Computed values

We ran DFT-r2SCAN on monoclinic CaMoN3 (space group C2/m) and found that its constant-volume heat capacity at 50 K is 12.0 J/(mol K), its constant-volume heat capacity at 100 K is 37.5 J/(mol K), its constant-volume heat capacity at 200 K is 72.5 J/(mol K), its constant-volume heat capacity at 298 K is 91.5 J/(mol K), its constant-volume heat capacity at 600 K is 113.5 J/(mol K) and its constant-volume heat capacity at 1000 K is 120.0 J/(mol K).

When Nb6Ga2C (space group P4/mmm) is calculated with PBEsol+DMFT, the electronic specific heat coefficient is 14.940 mJ/(mol K²).

When tetragonal BaCrNiAs2 (space group I-4m2) is calculated with DFT-r2SCAN, the formation energy relative to the convex hull is 0.0 meV atom⁻¹, the E_coh is 3.96 eV per atom, the density of states at the Fermi level is 0.30 per eV per atom, the Sommerfeld constant without mass enhancement is 3.55 mJ/(mol K²) and the volumetric mass density is 6.26 g/cc.

We ran PBEsol+DMFT on tetragonal Sc4RuZn (space group P4/mmm) and found that its electronic specific heat coefficient is 7.776 mJ/(mol K²).

When hexagonal Mg3ScN3 (space group P6_3/mmc) is calculated with PET-MAD, harmonic, at constant volume, on a structure that the potential relaxed and DFT didn't, the constant-volume heat capacity CV at 298 K (MLIP, harmonic approximation) is 130.9 J/(mol K).

We ran DFT-r2SCAN on Zr6RhGa (space group R-3) and found that its formation energy relative to the convex hull is 88 meV atom⁻¹, its E_coh is 5.63 eV per atom, its density of states at the Fermi level is 1.10 per eV per atom, its Sommerfeld constant without mass enhancement is 20.64 mJ/(mol K²) and its volumetric mass density is 7.31 g/cc.

We ran DFT-r2SCAN on cubic HfNiPdGa (space group F-43m) and found that its formation energy relative to the convex hull is 100 meV atom⁻¹, its E_coh is 5.10 eV per atom, its density of states at the Fermi level is 0.61 per eV per atom, its Sommerfeld constant without mass enhancement is 5.72 mJ/(mol K²), its volumetric mass density is 11.42 g/cc and its formation energy with SOC is -0.607 eV per atom.

We ran DFT-r2SCAN on Y2RhAu (space group P4/mmm) and found that its formation energy relative to the convex hull is 28 meV atom⁻¹, its E_coh is 5.16 eV per atom, its density of states at the Fermi level is 0.55 per eV per atom, its Sommerfeld constant without mass enhancement is 5.16 mJ/(mol K²), its volumetric mass density is 9.22 g/cc and its formation energy with SOC is -0.899 eV per atom.

We ran DFT-r2SCAN on cubic Co21B6Sb2 (space group Fm-3m) and found that its formation energy relative to the convex hull is 49 meV atom⁻¹, its E_coh is 4.96 eV per atom, its density of states at the Fermi level is 0.88 per eV per atom, its Sommerfeld constant without mass enhancement is 60.0 mJ/(mol K²), its volumetric mass density is 8.87 g/cc and its formation energy with SOC is -0.082 eV per atom.

When monoclinic Ca2Hf3S8 (space group C2/m) is calculated with DFT-r2SCAN, the vibrational contribution to the entropy at 50 K is 43 J/(mol K), the vibrational contribution to the entropy at 100 K is 129 J/(mol K), the vibrational contribution to the entropy at 200 K is 285 J/(mol K), the vibrational contribution to the entropy at 298 K is 396 J/(mol K), the vibrational contribution to the entropy at 600 K is 612 J/(mol K) and the vibrational contribution to the entropy at 1000 K is 776 J/(mol K).

When tetragonal ZrTi2N3 (space group I4/mmm) (-1.5% uniaxial strain along [110]) is calculated with PBEsol+DMFT, the electronic specific heat coefficient is 6.474 mJ/(mol K²).

When monoclinic MgV8O20 (space group Pm) is calculated with r2SCAN+U+rVV10, the constant-volume heat capacity at 50 K is 75 J/(mol K), the constant-volume heat capacity at 100 K is 206 J/(mol K), the constant-volume heat capacity at 200 K is 406 J/(mol K), the constant-volume heat capacity at 298 K is 516 J/(mol K), the constant-volume heat capacity at 600 K is 650 J/(mol K) and the constant-volume heat capacity at 1000 K is 693 J/(mol K).

We ran PBEsol+DMFT on a sheet of monoclinic TaNi2S3 (space group P2_1/m) (1 layer) and found that its electronic specific heat coefficient is 15.150 mJ/(mol K²).

When monoclinic Ti3NbN (space group C2/m) is calculated with DFT-r2SCAN, the formation energy relative to the convex hull is 73 meV atom⁻¹, the E_coh is 5.86 eV per atom, the density of states at the Fermi level is 0.96 per eV per atom, the Sommerfeld constant without mass enhancement is 11.25 mJ/(mol K²) and the volumetric mass density is 5.75 g/cc.

When orthorhombic Fe3Co3Mn2 (space group Fmmm) is calculated with PBEsol+DMFT, the electronic specific heat coefficient is 83.44 mJ/(mol K²).

We ran PET-OMAD-S (machine-learned potential) on wurtzite MgS (space group P63mc) (started as wurtzite) and found that its softest optical mode frequency at q = 0 (negative if unstable) is 79.17 cm^-1, its linear CTE α_avg (300 K) is 7.718 ppm/°C, its Grüneisen constant γ at 300 K is 0.782, its isobaric heat capacity Cp at T = 300 K is 44.32 J/(mol K) and its entropy at 298.15 K is 53.60 J/(mol K). In experiments on MgS (Fm-3m), the heat capacity is 45.6 J/(mol K) (298.15 K, evaluated compilation). In experiments on MgS (cubic, Fm-3m), the linear thermal expansion coefficient is 14.6 10⁻⁶/K and the standard entropy is 50.3 J/(mol K) (298 K).